Crystal	Space group	System	Functional	Remark	Result	experiment
Y6InGe2Te3	C2/m	-	r2SCAN+rVV10	-	V/N 28.1 Å³ per atom	-
ThSbSe	P4/nmm	-	r2SCAN+rVV10	-	shortest Sb–Sb bond length 3.02 Å; d<sub>NN</sub>(Th–Se) 3.03 Å	-
NiPtCuAl	Pmmm	-	LDA (VWN)	doubtful	mean Fermi speed 4.287 10⁵ m/s	-
Ag<sub>6</sub>InGa<sub>8</sub>	R-3	-	r2SCAN	-	unscreened free-carrier plasma energy ħω_p 5.48 eV; minimum unscreened plasma energy over polarizations 4.04 eV; position of the lowest plasmon resonance 11.47 eV; plasmonic quality factor −ε<sub>1</sub>/ε<sub>2</sub> at 633 nm 0.93; solar absorptance α<sub>s</sub> (opaque) 21 %; T<sub>vis</sub> of a 10 nm film 15 %	-
Ag2Zr(SeO3)2F2	Cmce	Zr vacancy	HSE06	-	(2−/3−) defect level above the top of the valence band 0.85 eV; (2−/3−) defect level below the bottom of the conduction band 2.91 eV; (3−/4−) defect level above the top of the valence band 2.40 eV; (3−/4−) defect level below the bottom of the conduction band 1.36 eV	-
spinel Co3Se4	Fd-3m	at 600 K	r2SCAN	-	50% quantile of the κ<sub>L</sub>-weighted phonon frequency distribution for a 100 nm grain size 75 cm-1; 90% quantile of the κ<sub>L</sub>-weighted phonon frequency distribution for a 100 nm grain size 164 cm-1	-
AuInGeSe<sub>4</sub>	I-4	-	PBEsol	-	a-axis length 5.645 Å; lattice parameter c 11.04 Å; calculated density 6.611 g/cm³; avg. NN distance r<sub>NN</sub> 2.456 Å; average bond length from Se to its 3 closest atoms 2.534 Å	-
Rb<sub>3</sub>AgPu<sub>2</sub>S<sub>6</sub>	C2/m	-	r2SCAN+rVV10	-	ΔE<sub>hull</sub> 45 meV/atom; cohesive energy 4.14 eV per atom; calculated density 5.39 g/cm³; formation energy E<sub>f</sub> calculated with spin–orbit coupling (SOC) -1.520 eV per atom	-
TlNa<sub>2</sub>AgO<sub>2</sub>	I4/mmm	-	PBEsol	-	bulk modulus B 47 GPa	-
Ca<sub>3</sub>CuAu<sub>6</sub>Ge<sub>4</sub>	Imm2	-	r2SCAN	-	Drude plasma energy ħΩ_p 3.69 eV; v<sub>F</sub>,rms 5.75 ×10⁵ m/s; ρλ 22.7 ×10⁻¹⁶ Ω m²; minimum plasma frequency 2.65 eV; ħω_p (max) 5.05 eV; ρλ product along the best axis 12.9 ×10⁻¹⁶ Ω m²	-
alpha-quartz silica	P3<sub>2</sub>21	F<sub>i</sub>-C<sub>Si</sub>	PBE0	some electrons of C_Si–F_i(-3) may be the host's own; C_Si–F_i(-3) may not be converged; C_Si–F_i can rearrange into a lower defect	(2−/3−) defect level above the top of the valence band 7.93 eV	-
Ag<sub>5</sub>Sc<sub>2</sub>F<sub>12</sub>	C2/m	-	r2SCAN	-	V/N 13.6 Å³ per atom	-
KTlAgCl<sub>6</sub>	C2	-	r2SCAN+rVV10	-	principal EFG component V<sub>zz</sub> at the K site -0.55 ×10²¹ V/m²; EFG asymmetry parameter η at the K site 0.34; K quadrupolar coupling magnitude 0.802 MHz; highest pure quadrupole resonance frequency of potassium 0.408 MHz; principal EFG component V<sub>zz</sub> at the Tl site 14.2 ×10²¹ V/m²; EFG asymmetry parameter η at the Tl site 0.84	-
Sc3InCN	P-3m1	-	r2SCAN	-	interband contribution to ε<sub>2</sub> at 0.5 eV 58; interband contribution to ε<sub>2</sub> at 0.75 eV 20; interband contribution to ε<sub>2</sub> at 1 eV 15; interband contribution to ε<sub>2</sub> at 1.25 eV 13; interband contribution to ε<sub>2</sub> at 1.5 eV 13; interband contribution to ε<sub>2</sub> at 2 eV 12	-
Y<sub>4</sub>RuZn	F-43m	-	r2SCAN	-	d<sub>NN</sub>(Y–Ru) 2.74 Å; shortest Zn–Zn bond length 2.84 Å; d<sub>NN</sub>(Y–Zn) 3.33 Å	-
indium monofluoride	P4/nmm	-	r2SCAN+rVV10	-	absorption cross section per unit volume of a small sphere in water from 400 to 700 nm 9.5 μm²/μm³; absorption cross section per unit volume of a small sphere in water from 700 to 1350 nm 0.53 μm²/μm³	-
Li2ZnSnSe4	Pc	-	r2SCAN0	-	V/N 24.6 Å³ per atom	volume 24.45 Å³/atom (296 K, diffraction)
Ga<sub>3</sub>AsSe<sub>3</sub>	Cm	at a temperature of 600 K	r2SCAN+rVV10	-	phonon frequency at which cumulative κ<sub>lat</sub> reaches 50% of the total 46 cm-1; phonon frequency at which cumulative κ<sub>lat</sub> reaches 90% of the total 95 cm-1	-
strontium magnesium niobate	P-3m1	-	HSE06	-	computed electronic band gap 4.26 eV	-
Ca<sub>3</sub>Co<sub>4</sub>Ga<sub>2</sub>	C2/m	-	r2SCAN	-	shortest Co–Co bond length 2.36 Å; d<sub>NN</sub>(Co–Ga) 2.42 Å; d<sub>NN</sub>(Ca–Co) 2.77 Å	-
barium cuprate	Cmcm	-	PBEsol+U	-	frequency ω of the strongest infrared-active mode 421 cm-1; integrated intensity of the strongest infrared absorption band 654 km/mol; combined IR intensity of all vibrational modes 2233 km/mol; highest infrared-active longitudinal optical mode frequency 608 cm-1	-
TiCoCuSn	F-43m	-	r2SCAN	-	formation energy -0.19 eV per atom	-
RbAl2F7	P2/m	-	r2SCAN + SOC	-	band gap E<sub>g</sub> including spin-orbit coupling (r2SCAN) 7.86 eV	-
CeIr<sub>2</sub>Si	I4<sub>1</sub>/amd	-	r2SCAN	-	Drude plasma energy ħΩ_p 1.54 eV; v<sub>F</sub>,rms 1.45 ×10⁵ m/s; ρλ 35.7 ×10⁻¹⁶ Ω m²; minimum plasma frequency 0.78 eV; ħω_p (max) 1.80 eV; ρλ product along the best axis 26.4 ×10⁻¹⁶ Ω m²	-
praseodymium oxytelluride	I4/mmm	Mg<sub>Pr</sub>, Δμ at the growth limit of lowest defect ΔH<sub>f</sub>	r2SCAN with HSE06 band edges	further charges may be stable	E<sub>form</sub> (E<sub>F</sub> at midgap) 0.75 eV	-
AlAsS<sub>4</sub>	I222	-	r2SCAN+rVV10	-	As quadrupolar coupling magnitude 3.33 MHz; highest pure quadrupole resonance frequency of arsenic 1.66 MHz; principal EFG component V<sub>zz</sub> at the S site 20.7 ×10²¹ V/m²; EFG asymmetry parameter η at the S site 0.48; S quadrupolar coupling magnitude 34.7 MHz; highest pure quadrupole resonance frequency of sulfur 18.0 MHz	-
Ir2Ga	C2/m	-	r2SCAN	-	formation energy -0.25 eV per atom	-
Mn2Pd4AlSn	R-3m	-	r2SCAN	-	interband contribution to ε<sub>2</sub> at 3 eV 8.0; interband contribution to ε<sub>2</sub> at 5 eV 8.6	-
Al<sub>4</sub>SbAs<sub>3</sub>(2 1 0) surface	P-43m	terminated by Al over 2 As, from the bulk band edges	HSE06	-	surface IP 5.42 eV	-
Ba<sub>3</sub>Bi<sub>2</sub>Te<sub>2</sub>S<sub>4</sub>	R-3m	-	HSE06 + SOC	-	intrinsic Seebeck coefficient at 300 K -258 μV K⁻¹; intrinsic Seebeck coefficient at 600 K -183 μV K⁻¹; intrinsic Seebeck coefficient at 900 K -149 μV K⁻¹	-
BaSrRuO4	I4mm	-	r2SCAN	-	average ruthenium spin moment with its induced spin polarisation included 2 μB	-
SrNp<sub>2</sub>N<sub>4</sub>	Cmcm	237Np Mössbauer effect	r2SCAN	-	δ<sub>IS</sub> (Np, rel. to NpAl<sub>2</sub>) -27 mm/s	-